DFT results

PET-MAD-S 1.6 (machine-learned potential) run on Zr4Hf3TiGe4 in I-42m, tetragonal finished: bulk modulus B = 108 GPa
DFT-r2SCAN run on Y2Mn5B4 in Fmmm, orthorhombic finished: formation enthalpy = -0.32 eV/atom
AM05 run on alpha-PbO2-type germanium(IV) oxide, strained +5.4% in shear between [001] and [010] finished: E_strained − E_unstrained = 9.763 meV/atom, τ_shear = 6.126 GPa
r2SCAN+rVV10 run on Ca5Al2Bi6 (010) in Pbam, orthorhombic, terminated by half a plane of CaBi2 over Ca finished: E_vac − E_F = 3.86 eV
DFT-HSE06 run on Sc5Ir4Ga in P4/mmm, neutral Ga-on-Ir antisite (site 1 of 2), 40-atom cell, from the pure elements (remark: doubtful: it includes the strain energy of another functional's geometry) finished: ΔE_f = 1.30 eV
DFT-r2SCAN run on Ta5WRu4 (110) in P4/mmm, tetragonal, 4.5 Å slab finished: E_vac − E_F = 4.48 eV
DFT-r2SCAN run on Cu2HgIn2S5 in Cm, monoclinic, at a temperature of 300 K finished: lattice thermal conductivity along the a axis within a single 100 nm grain = 0.70 W/mK, intragrain lattice thermal conductivity along b for a grain size of 100 nm = 1.8 W/mK, single-grain lattice thermal conductivity κ_l (c axis, 100 nm grain) = 0.80 W/mK
WC run on MgHgSe2 in P-4m2, tetragonal, biaxially strained by +3.6% in the (001) plane finished: lowest ω_opt(Γ) (< 0 if imaginary) = 40.96 cm^-1
r2SCAN+rVV10 run on LaRuSb3 in Pbcm finished: mean Bader charge on lanthanum atoms = 1.47 e, mean Bader charge on ruthenium atoms = -0.48 e, mean Bader charge on antimony atoms = -0.33 e
r2SCAN+U run on FeGa2(PO4)3 in C2 finished: average volume per atom = 13.1 A^3/atom
a hybrid's calculation of manganese's light (HSE06 ΔSCF on r2SCAN+U's structure, scaled to measurement) run on Rb2Ca2Si3O9 in Pc, monoclinic finished: Mn²⁺ photoluminescence (PL) energy = 2.009 eV
DFT-r2SCAN run on GaOF in P41212, tetragonal (remark: without LO-TO splitting) finished: highest optical phonon frequency at Γ = 785 cm^-1